DFT results

compound, symmetry, system, method, remark, result, measured
iron monosulfide (FeS), No. 194, -, PBEsol+DMFT, doubtful: the result may owe much to the strain of another method's geometry, electronic heat capacity coefficient γ 10.574 mJ/(mol K²), "FeS (P4/nmm): Sommerfeld coefficient = 5.1 mJ/(mol K²) (at a low temperature, from the heat capacity, on a single crystal)"
Mg5Cu6Zn, No. 71, -, r2SCAN meta-GGA, -, energy above hull 73 meV/atom; cohesive energy 2.85 eV/atom; states at Fermi level 0.26 per eV per atom; unenhanced Sommerfeld coefficient 7.3 mJ/(mol K²); density 5.35 g/cm³, -
D022 NbPd3, I4/mmm, -3% biaxial strain in the (110) plane, PBEsol+DMFT, -, electronic heat capacity coefficient γ 5.100 mJ/(mol K²), -
BaSnS2, Pm, -, r2SCAN+rVV10, -, isochoric heat capacity (50 K) 38.0 J/(mol K); isochoric heat capacity (100 K) 68.8 J/(mol K); isochoric heat capacity (200 K) 89.2 J/(mol K); isochoric heat capacity (298 K) 94.8 J/(mol K); isochoric heat capacity (600 K) 98.4 J/(mol K); isochoric heat capacity (1000 K) 99.2 J/(mol K), -
Ag2CrF6, No. 2, -, r2SCAN+U, -, vibrational entropy (50 K) 42.3 J/(mol K); vibrational entropy (100 K) 102.6 J/(mol K); vibrational entropy (200 K) 201.6 J/(mol K); vibrational entropy (298 K) 275.4 J/(mol K); vibrational entropy (600 K) 420.3 J/(mol K); vibrational entropy (1000 K) 532.8 J/(mol K), -
K3NpO4, No. 13, -, r2SCAN meta-GGA, -, vibrational entropy (50 K) 26.4 J/(mol K); vibrational entropy (100 K) 74.4 J/(mol K); vibrational entropy (200 K) 161.6 J/(mol K); vibrational entropy (298 K) 227.2 J/(mol K); vibrational entropy (600 K) 356.8 J/(mol K); vibrational entropy (1000 K) 456.0 J/(mol K), -
Sr4CaNb3O12, No. 229, -, r2SCAN meta-GGA, -, energy above hull 75 meV/atom; cohesive energy 6.26 eV/atom; states at Fermi level 0.28 per eV per atom; unenhanced Sommerfeld coefficient 13.2 mJ/(mol K²); density 5.20 g/cm³, -
lithium erbium tetraphosphate (LiErP4O12), No. 15, -, r2SCAN meta-GGA, -, vibrational entropy (50 K) 18 J/(mol K); vibrational entropy (100 K) 68 J/(mol K); vibrational entropy (200 K) 176 J/(mol K); vibrational entropy (298 K) 275 J/(mol K); vibrational entropy (600 K) 508 J/(mol K); vibrational entropy (1000 K) 713 J/(mol K), -
MgMoBr6, No. 148, -, PBEsol+DMFT, -, electronic heat capacity coefficient γ 68.704 mJ/(mol K²), -
Hf2FePd, No. 123, -, r2SCAN meta-GGA, -, energy above hull 111 meV/atom; cohesive energy 5.72 eV/atom; states at Fermi level 0.75 per eV per atom; unenhanced Sommerfeld coefficient 7.04 mJ/(mol K²); density 12.64 g/cm³; formation energy with spin-orbit coupling -0.358 eV/atom, -
nickel monoaluminide (NiAl), No. 194, -, PBEsol+DMFT, -, electronic heat capacity coefficient γ 1.856 mJ/(mol K²), -
InMo3Se3, No. 176, -, r2SCAN meta-GGA, -, isochoric heat capacity (50 K) 58.8 J/(mol K); isochoric heat capacity (100 K) 112.7 J/(mol K); isochoric heat capacity (200 K) 153.3 J/(mol K); isochoric heat capacity (298 K) 164.5 J/(mol K); isochoric heat capacity (600 K) 172.2 J/(mol K); isochoric heat capacity (1000 K) 173.6 J/(mol K), -